Calculations on LaGa2 (P6/mmm) with DFT-PBE yield a cell volume per atom of 24.3 A^3/atom. Measurements on LaGa2 (P6/mmm) find a volume of 23.72 Å³/atom (293 K, diffraction).
Calculations on Ba2InGaO4F2 (I4/mmm) with DFT-PBE yield a cell volume per atom of 14.8 A^3/atom.
With DFT-r2SCAN, we obtain for perovskite RbMnF3 (Pm-3m) a cell volume per atom of 15.2 A^3/atom.
With r²SCAN+D3(BJ), we obtain for L12 Ag3Mg a cell volume per atom of 17.0 A^3/atom. In experiments on it, the volume is 17.34 Å³/atom (diffraction).